Simulation summary

Task: estimate the LDA result for Ba3N [P63/mcm].
Answer: density 4.39 g/cc and electronic DOS g(E_F) 0.75 per eV per atom

Task: estimate the r2SCAN result for Ce2IrN3 [Immm].
Answer: V/N 14.1 Å^3/atom

Q: What does r2SCAN give for spinel magnesium scandium sulfide?
A: The optical dielectric constant is 5.75, the frequency of the lowest-lying optic mode at the zone centre is 97 cm⁻¹, the highest Γ-point phonon frequency including LO–TO splitting is 415 cm⁻¹ and the average polar-mode frequency ⟨ω⟩ is 238 cm⁻¹.

Q: What does HSE06+D3 give for Tl2Hg3Se3S [P-1]?
A: The formation energy from the elements is -0.32 eV/atom.

Q: What does r2SCAN give for CaCdF4 [I41/amd]?
A: The density is 4.78 g/cc, the signed distance to the hull of all other phases (positive above) is 2 meV/atom and the cohesive energy is 4.48 eV/atom.

Q: What does PBEsol give for TiTaNb2 [P4mm]?
A: The formation energy from the elements is 0.03 eV/atom.

Q: What does r2SCAN give for δ-AuSn [P63/mmc] ((11-20) plane strained biaxially by -0.8%)?
A: The V/N is 22.8 Å^3/atom.
Experiment gives unstrained AuSn (P63/mmc) a volume of 22.35 Å³/atom (diffraction).

Q: What does r2SCAN+rVV10 give for lithium tetrabromogallate [P21/c]?
A: The CBM effective mass is 0.62 m_0.